[r2SCAN] K2Sc2P2O [I4/mmm, No. 139]: energy separation between the two highest valence bands = 0.34 eV
[r²SCAN+rVV10] K3Mg2PaSe6 [C2/m, No. 12]: average QTAIM atomic volume of K = 21.0 Å3, average QTAIM atomic volume of Mg = 6.4 Å3, average QTAIM atomic volume of Pa = 19.8 Å3, average QTAIM atomic volume of Se = 37.7 Å3
[r²SCAN+U] Na4CaFe3(PO4)4 [P-1, No. 2]: lowest optical phonon frequency = 62 cm⁻¹
[SCAN0] K3SbO4 [Imm2]: theoretical band gap = 4.90 eV
[HSE06] Ca5Si2O8(CO3) [P21/c], (10-1) surface, ending in 2 Ca over CaO2, from the bulk band edges: conduction band minimum below the vacuum level = -0.65 eV
[HSEsol+SOC] VPdPt [Pmmm, No. 47], superlattice with 1/1 periodicity: DOS near E_F (about ±0.4 eV) = 0.530 states/eV per atom
[PET-MAD-S 1.6 (machine-learned potential)] BaPdSn2 [Pnma, No. 62]: energy relative to the Cmcm phase = 115.8 meV per atom
[r²SCAN+rVV10] tetragonal CsAgCl2: Cs-projected ⟨ω_ph⟩ = 53 cm⁻¹, Ag-projected ⟨ω_ph⟩ = 74 cm⁻¹, Cl-projected ⟨ω_ph⟩ = 134 cm⁻¹
[PBEsol, with HSE06's band energies] GeBr2Cl2 [F-43m, No. 216], carriers: electrons: mobility of electrons along the most favourable axis, calculated with full matrix elements = 73 cm2/V·s, electron mobility weighted by the density-of-states effective mass to the power 3/2 = 19 cm2/V·s, electron transport relaxation time τ_e = 18 fs, abs(S) at n_e = 10¹⁸ cm⁻³ (same model) = 340 uV/K, percentage of n-type resistivity due to acoustic-phonon scattering, rounded to the nearest 5% = 25 %, n-type density-of-states effective mass from HSE06 bands = 0.42 m0
[r²SCAN+rVV10] PtSeS [C2/m], at 300 K: median group velocity of heat-carrying phonons along the direction of highest thermal conductivity = 2.2 km s⁻¹, median lifetime of heat-carrying phonons along the direction of highest thermal conductivity = 59 ps
[r²SCAN+rVV10] Ag8Hg3Sn4TaSe16 [P1]: total magnetic moment per atom = 0.00 μ_B/atom
[r2SCAN] ZrPtGe [F-43m, No. 216]: cell volume per atom = 19.6 Å3/atom; vs lab value: ZrPtGe (Pnma): volume 16.91 Å³/atom (295 K, diffraction)
[r²SCAN+U] TiVF6 [Fm-3m]: hydrostatic pressure coefficient of the energy gap = -21.2 meV/GPa, theoretical band-gap deformation potential dE_g/d ln V = 1.96 eV, theoretical logarithmic volume derivative of the minimum direct bandgap = 1.75 eV, volume dependence of the magnetic moment, ∂ln m/∂ln V = 0.00, bulk modulus B = 92.3 GPa
[r2SCAN] Ta4BC [P2/m, No. 10]: Fermi-level DOS including spin-orbit effects = 0.54 per eV per atom, binding energy per atom relative to free atoms (SOC included) = 7.89 eV atom⁻¹
[HSE06] Fr2KGdI6 [Fm-3m, No. 225]: theoretical E_g (direct) = 4.12 eV, theoretical E_g (with SOC) = 3.78 eV
[r²SCAN+rVV10 and r²SCAN] Zn2P2Se6 [R-3, No. 148]: conduction-band Fröhlich electron–phonon coupling constant = 0.768, electron polaron binding energy E_p = 15 meV, electron polaron mass = 0.23 m0, Fröhlich polaron coupling constant for holes = 1.50, hole polaron stabilization energy = 29 meV, polaron effective mass m_p* (holes) = 1.0 m0
[r2SCAN] CaBiO(PO4) [P-1, No. 2]: cell volume per atom = 14.0 Å3/atom
[PBEsol] Cr3Si-type V3As, (321) slab: surface energy σ = 2.60 J/m2
[r2SCAN] Al5P3Se3 [Pmm2], at 600 K: lattice heat conductivity = 6.9 W m⁻¹ K⁻¹, k_L (no isotope scattering) = 7.1 W m⁻¹ K⁻¹, κ_L at 100 nm grain size = 4.7 W m⁻¹ K⁻¹, phonon thermal diffusivity = 3.9 mm²/s, C_V per unit volume = 1.76 MJ/(m³ K), anharmonic phonon linewidth as a percentage of phonon frequency (weighted by heat capacity) = 1.2
[PBEsol+DMFT] BaIrRhO6 [P312], +1% uniaxial strain along [0001], other dimensions held: largest lasting magnetic moment of any d shell in the paramagnetic regime = 0.052 μ_B, largest unscreened (instantaneous) d-shell local moment = 1.275 μ_B, mass enhancement factor = 1.011
[HSE06] baddeleyite (ZrO2), complex of Si on the Zr site and Sc on the Zr site (remark: some electrons of Sc_Zr–Si_Zr(-3) may be the host's own; shallow levels aren't counted): q_min (most negative stable charge) = -3 e
[r2SCAN] EuPdSn [Pnma, No. 62]: magnitude of the Eu spin magnetic moment with spin-orbit coupling = 6.73 μ_B
[r²SCAN+rVV10] C12H28N2O4Pd [P-1, No. 2]: closest N–H contact distance = 1.03 Å, closest H–C contact distance = 1.09 Å, closest C–O contact distance = 1.24 Å, closest Pd–O contact distance = 2.02 Å
[r2SCAN] Sc5Ni2Ge [I4/mcm, No. 140]: (ρλ)_max (worst transport axis) = 25.4 ×10⁻¹⁶ Ω m²
[r²SCAN+U] Sr2AcUO6 [P2_1/c, No. 14]: electron effective mass m_e* at 16° from c = 2.1 m0, m_e*[010] = 2.7 m0, electron effective mass m* along a direction tilted 16° from the reciprocal axis a* = 3.0 m0
[r2SCAN] rock-salt NiO, C on the O site, sublattice concentration 1/16 (remark: not the ground state): unit-cell edge length a = 4.172 Å, average nearest-neighbor distance at the 6-coordinate dopant site = 2.004 Å, ΔV/V (per-atom volumes) = -1.173 %
[r²SCAN with spin–orbit coupling] TlGaSe2 [I4/mcm, No. 140] (remark: The undoped crystal's own electrons and holes change the coefficient by 10 μV/K or more up to 10¹⁸ per cm³ at 600 K and up to 10¹⁹ at 900 K, and the second set's often at heavier doping and lower temperature too. Those values hang on the gap, and on giving electrons and holes the same relaxation time. r2SCAN usually makes a gap too narrow. HSE06 gives these bands a gap of 0.73 eV): Seebeck coefficient S_a of the undoped material at 300 K = 191 uV/K, Seebeck coefficient S_a of the undoped material at 600 K = 128 uV/K, Seebeck coefficient S_a of the undoped material at 900 K = 90 uV/K, Seebeck tensor component S_cc at 300 K without doping = -975 uV/K, Seebeck tensor component S_cc at 600 K without doping = -546 uV/K, Seebeck tensor component S_cc at 900 K without doping = -407 uV/K
[r2SCAN] SrVTeO6 [P312, No. 149], at 300 kelvin: cutoff frequency for 50% of the phonon heat transport in 100 nm grains = 73 cm⁻¹, cutoff frequency for 90% of the phonon heat transport in 100 nm grains = 218 cm⁻¹
[r²SCAN+rVV10] SrCaZn2Bi4 [I4mm, No. 107]: E_form = -0.50 eV atom⁻¹
[r2SCAN] ZrCuSi2 [P4/nmm, No. 129] (remark: metallic, and in good metals electrons carry most of the heat): Wiedemann–Franz estimate of κ_e at T = 300 K = 32 W m⁻¹ K⁻¹, bulk modulus divided by modulus of rigidity = 1.48, longitudinal sound velocity v_L = 6.79 km s⁻¹, transverse elastic wave velocity v_t = 4.05 km s⁻¹, mean acoustic wave velocity = 4.48 km s⁻¹, Debye temperature (Θ_D) = 535 K, lower limit of lattice thermal conductivity = 1.3 W m⁻¹ K⁻¹
[r²SCAN+rVV10] AgCu2Cl6 [P-1]: hole mass along an axis tilted 5° from [1−1−1] = 1.1 m0, hole mass along an axis tilted 18° from [1−11] = 6.4 m0, hole mass along an axis tilted 11° from [11−1] = 19 m0
[r²SCAN with HSE06 band edges] gamma-Bi2WO6, missing O atom, at (0.24, 0.5, 0.78) on Wyckoff site 4a, growth optimized to form this defect (remark: further charges may be stable): defect formation energy E^f for a mid-gap Fermi level = -0.67 eV